Simulation summary

Within r²SCAN, huntite-type NdGa₃(BO₃)₄ is found to have a frequency of the strongest Raman-active phonon of 381 1/cm and an average high-frequency dielectric constant ε_∞ of 3.37. Within r²SCAN, Sr₂Ag₄AuGa₃ [P4̄m2, no. 115] is found to have a 4p-projected electron count per Ga site in the occupied bands of 2.7 and an E_F-referenced center of mass of the occupied Ga 4p partial DOS of -2.32 eV. DyAgSe₂ [R3̄m, no. 166] was studied in PBEsol, where its average electron speed at the Fermi level equals 0.601 10⁵ m/s, its near-E_F spin polarization equals -91.66 % and its largest local magnetic moment (spin contribution) equals 4.732 μ_B. InGaP₂(112) [zincblende (110)] covered by Al(110) was studied in r²SCAN+rVV10, where its d_min (film–substrate) equals 2.36 angstrom and its interface dipole barrier equals -0.60 eV. CaTiO3 [P4mm] was studied in r²SCAN, where its Bader volume averaged over Ca sites equals 12.3 Å3, its Bader volume averaged over Ti sites equals 6.7 Å3 and its Bader volume averaged over O sites equals 13.2 Å3. Cs₂Au [R3̄m, no. 166] was studied in r²SCAN+rVV10 (remark: the magnetic order is undecided), where its maximum local magnetic moment equals 0.02 μ_B, its magnetization equals 0.02 T and its magnitude of the spin polarization at the Fermi level equals 17 %. Within r²SCAN, YZrCo₂ [P4/mmm, no. 123] is found to have a bulk elastic modulus of 100 GPa. The (100) surface of Pt4CuGa [C2/m] (16.5 Å film) was studied in r²SCAN+SOC, where its work function φ equals 5.6 eV. Am₂AtBr₃ [P6₃mc, no. 186] was studied in r²SCAN+rVV10, where its mean atoms-in-molecules (AIM) charge on Am equals 1.44 e, its mean atoms-in-molecules (AIM) charge on At equals -0.64 e and its mean atoms-in-molecules (AIM) charge on Br equals -0.75 e. Sc₃Zr₃TaN₈ [R3̄m, no. 166] was studied in r²SCAN, where its 2p-projected electron count per N site in the occupied bands equals 4.2 and its E_F-referenced center of mass of the occupied N 2p partial DOS equals -4.28 eV. NbVSnC [P3̄m1, no. 164] was studied in r²SCAN, where its V quadrupolar coupling constant C_Q (absolute value) equals 2.30 MHz, its highest ν_NQR(V) equals 0.493 MHz, its EFG V_zz (Sn) equals -27.0 ×10²¹ V/m² and its Sn quadrupolar asymmetry parameter η_Q equals 0.00. ilmenite-type ZnTiO₃ was studied in r²SCAN+U, where its volume equals 10 Å³ per atom. epitaxial SrZr0.75Ti0.25O3 on Ge(001), with 0 added O atoms was studied in r²SCAN with dielectric-dependent hybrid r²SCAN band edges (remark: this method failed its lab check), where its VBO (barrier for holes) equals 3.46 eV and its E_c(SrZr₀.₇₅Ti₀.₂₅O₃) − E_v(Ge) equals 1.66 eV. Within r²SCAN, Hf₆RuBi₂ [P6̄2m, no. 189] is found to have a 5d-projected electron count per Hf site in the occupied bands of 3.1, an E_F-referenced center of mass of the occupied Hf 5d partial DOS of -1.95 eV, a 4d-projected electron count per Ru site in the occupied bands of 7.3, an E_F-referenced center of mass of the occupied Ru 4d partial DOS of -2.79 eV, a 6s-projected electron count per Bi site in the occupied bands of 1.5 and an E_F-referenced center of mass of the occupied Bi 6s partial DOS of -12.04 eV. Within LDA, SO₂ [Aea2, no. 41] (at 1 gigapascals) is found to have an average electron effective mass of 1.51 mₑ. Within r²SCAN, BaGeV2O8 [C2/m] is found to have an elastic constant C11 of 77.2 GPa, an elastic constant C12 of 44.2 GPa, an elastic constant C13 of 25.9 GPa, an elastic constant C22 of 188 GPa, an elastic constant C23 of 55.9 GPa and an elastic constant C33 of 119 GPa. Mg₃Rh₃Ga [Cmmm, no. 65] was studied in r²SCAN, where its EFG V_zz (Ga) equals 5.05 ×10²¹ V/m², its Ga quadrupolar asymmetry parameter η_Q equals 0.51, its Ga quadrupolar coupling constant C_Q (absolute value) equals 20.9 MHz and its highest ν_NQR(Ga) equals 10.9 MHz. Within r²SCAN+rVV10 with HSE06 band edges, a F-on-Te substitution (FTe) in Zn₃BeTe₄ [P4̄3m, no. 215] is found to have a ZPL position for hole capture by a center of charge 0 of 1.67 eV, a lattice reorganization energy λ (h⁺ capture, initial q = 0) of 1.16 eV, a mean phonon energy ħω for hole capture at q = 0 of 14 meV, a lower-bound Huang-Rhys factor for capture of a hole by the defect with charge 0 of 80.8 and a classical hole capture barrier from the configuration coordinate diagram (initial charge 0) of 0.06 eV. Within HSE06, a Sb-on-Te substitution (SbTe) in alpha-As₂Te₃ (crystallographic site 4i, (x, y, z) = (0.28, 0, 0.34)) is found to have a trap level E_t − E_v (−1/+1) of 0.13 eV and a trap depth E_c − E_t (−1/+1) of 0.61 eV. Mg₆PdCd₂ [P6̄2m, no. 189] was studied in r²SCAN, where its density of states at the Fermi energy equals 0.34 per eV per atom. Within r²SCAN, LaMg₂NbN₄(010) [Pmn2₁, no. 31] (outermost layer Mg₂N₂, subsurface N) is found to have a surface energy σ of 1.1 J/m^2. In the lab, K3B6O10Br (R3m) shows a volume of 13.08 Å³/atom (293 K, diffraction). K₃B₆O₁₀Br [R3m, no. 160] was studied in PBE, where its volume equals 14 Å³ per atom. Within r²SCAN, CsCdAs [P6₃/mmc, no. 194] is found to have a modulus of rigidity of 18 GPa and an E-modulus of 43 GPa. NaTl₂UCl₆ [C2/m, no. 12] was studied in r²SCAN+U, where its average electron effective mass equals 0.62 mₑ. LaBO₃ [Ama2, no. 40] was studied in r²SCAN, where its ΔE_f equals -3.3 eV/atom. Within r²SCAN+rVV10, BaPd₃Sb₂ [C2/m, no. 12] is found to have a bulk elastic modulus of 74 GPa. Within r²SCAN+rVV10, Sb₂O₂BrCl [P4mm, no. 99] is found to have a theoretical minimum direct band gap with spin-orbit coupling of 2.50 eV. NH4PO2F2 [Pnma] was studied in r²SCAN+rVV10, where its hole effective mass along the b axis equals 7.7 mₑ and its m_h* (∥ c) equals 9.9 mₑ. DyRe₂ [P6₃/mmc, no. 194] was studied in r²SCAN, where its bulk elastic modulus equals 217 GPa. a film of ScAl₃N₄(010) [wurtzite (11-20)] on ZnGeN₂(010) was studied in r²SCAN+rVV10 with HSE06 band edges, where its valence band discontinuity ΔE_v (positive if higher in ScAl₃N₄) equals -0.72 eV and its conduction band discontinuity ΔE_c (positive if higher in ScAl₃N₄) equals 1.05 eV. Within r²SCAN, Eu₂Ta₂O₇Cl₂ [C2/m, no. 12] is found to have a Cl quadrupolar coupling constant C_Q (absolute value) of 5.89 MHz and a highest ν_NQR(Cl) of 3.13 MHz. Within r²SCAN, Nb₂MoRh [P4/mmm, no. 123] is found to have an elastic constant C11 of 331 GPa, an elastic constant C12 of 186 GPa, an elastic constant C13 of 178 GPa, an elastic constant C33 of 323 GPa, an elastic constant C44 of 72.3 GPa and an elastic constant C66 of 110 GPa.